With GW (G₀W₀@r²SCAN), we obtain for clinopyroxene MgGeO3 in C2/c a calculated direct gap Eg^dir of 5.96 eV, a quasiparticle residue at the top of the valence band of 0.79, a QP weight at the CBM of 0.85, a calculated band gap with SOC of 5.80 eV and a calculated minimum vertical band gap in the presence of SOC of 5.96 eV. In experiments on MgGeO3 (Pbca), the optical gap is 5.68 eV (polycrystal, 295 K, diffuse reflectance). With HSE06, we obtain for MnO8P2Rb in No. 2 a calculated direct gap Eg^dir of 0.69 eV. With HSE06, we obtain for CsRbTeF6 in P3 a calculated direct gap Eg^dir of 6.23 eV, a calculated band gap with SOC of 6.01 eV and a calculated minimum vertical band gap in the presence of SOC of 6.07 eV. Calculations on Br2CdFTl in No. 11 with HSE06 yield a calculated direct gap Eg^dir of 4.26 eV, a calculated band gap with SOC of 4.10 eV and a calculated minimum vertical band gap in the presence of SOC of 4.15 eV. Calculations on AgCu3Mn4O12 in No. 204 with HSE06 yield a calculated direct gap Eg^dir of 0.73 eV. Calculations on CaCl6Cu2Rb2 in No. 12 with HSE06 yield a calculated direct gap Eg^dir of 4.26 eV and a calculated band gap with SOC of 4.16 eV. Calculations on SrUP2S8 in P42/mbc with HSE06 yield a calculated direct gap Eg^dir of 2.56 eV. With r²SCAN+rVV10, we obtain for CsK2P4Rb2 in No. 12 a calculated direct gap Eg^dir of 0.49 eV. With HSE06, we obtain for BrCGd2N3 in No. 65 a calculated direct gap Eg^dir of 2.76 eV. Calculations on NOSbTh2 in No. 119 with HSE06 yield a calculated direct gap Eg^dir of 1.02 eV, a calculated band gap with SOC of 0.71 eV and a calculated minimum vertical band gap in the presence of SOC of 0.71 eV. With HSE06, we obtain for O7Sb2Zn2 in No. 15 a calculated direct gap Eg^dir of 3.58 eV, a theoretical density of 5.07 g/cm3 and an energy relative to the most stable decomposition products of 139 meV per atom. With HSE06, we obtain for Ba2Cu2F2SeTe in No. 99 a calculated direct gap Eg^dir of 2.23 eV, a calculated band gap with SOC of 2.06 eV and a calculated minimum vertical band gap in the presence of SOC of 2.06 eV. Calculations on Ag2GeHgTe4 in No. 82 with r²SCAN+rVV10 yield a calculated direct gap Eg^dir of 0.10 eV. Calculations on NiO6RhSr2 in No. 87 with HSE06 yield a calculated direct gap Eg^dir of 1.28 eV. With HSE06, we obtain for ZnCN2 in I-42d a calculated direct gap Eg^dir of 5.30 eV. With HSE06, we obtain for CuZnBr4 in I-4 a calculated direct gap Eg^dir of 2.00 eV.